Calculated properties

defect chalcopyrite cadmium gallium telluride (I-4), +3.6% biaxial strain in the (001) plane by HSE → computed lowest direct band-gap energy E_dir 1.920 eV
Mg2Sb2Sr (P-3m1), +1% biaxial strain in the (0001) plane by HSE06@PBE → computed lowest direct band-gap energy E_dir 1.943 eV
Janus SSeSn (P3m1), +1% biaxial strain in the (0001) plane by GW (G0W0@PBE) → computed lowest direct band-gap energy E_dir 1.523 eV
InNaSe2 (R-3m) by GW (G0W0@PBE) → computed lowest direct band-gap energy E_dir 2.166 eV
MgO (Fm-3m) by HSE06@PBE → computed lowest direct band-gap energy E_dir 6.517 eV [expt.: band gap = 7.5 eV (rocksalt, direct)]
zinc-blende cadmium selenide (F-43m) by GGA-PBEsol → computed lowest direct band-gap energy E_dir 0.481 eV [expt.: band gap = 1.67 eV (zincblende)]
GaAl5Sb6 (Pm), +1.12% shear strain between [010] and [100] by GGA-PBEsol → computed lowest direct band-gap energy E_dir 0.775 eV
Sb6C5O5 (Cm) by HSEsol → computed lowest direct band-gap energy E_dir 0.624 eV
AlN (Fm-3m) by AM05 → computed lowest direct band-gap energy E_dir 5.339 eV [expt.: AlN (F-43m): smallest direct gap = 5.93 eV (film, spectroscopic ellipsometry)]
As2O6Sr (P-31m) by GGA-PBE → computed lowest direct band-gap energy E_dir 3.407 eV
HSeY (P-6m2), +2.4% uniaxial strain along [11-20], other dimensions held by PBE0@PBE → computed lowest direct band-gap energy E_dir 3.311 eV
GaInN2 (R3m) by revPBE+D3(BJ) → computed lowest direct band-gap energy E_dir 0.202 eV [expt.: In0.5Ga0.5N (alloy, wurtzite, P63mc): band gap = 1.75 eV (film, 295 K, optical absorption)]
BeCdSSe (P3m1) by GW (G0W0@PBE) → computed lowest direct band-gap energy E_dir 2.060 eV
LiPGeO4 (I-4), on the lattice of LiBGeO4 by HSE06@PBE → computed lowest direct band-gap energy E_dir 3.548 eV
chalcopyrite In0.5Ga0.5P (I-42d), +3% biaxial strain in the (001) plane by PBEsol+D3 → computed lowest direct band-gap energy E_dir 0.750 eV [expt.: unstrained In0.5Ga0.5P (alloy, F-43m): band gap = 1.85 eV (direct)]
3C-silicon carbide (F-43m), +1% uniaxial strain along [110] by GW (G0W0@PBE) → computed lowest direct band-gap energy E_dir 5.533 eV [expt.: unstrained SiC (3C, F-43m): smallest direct gap = 6.0 eV (298 K)]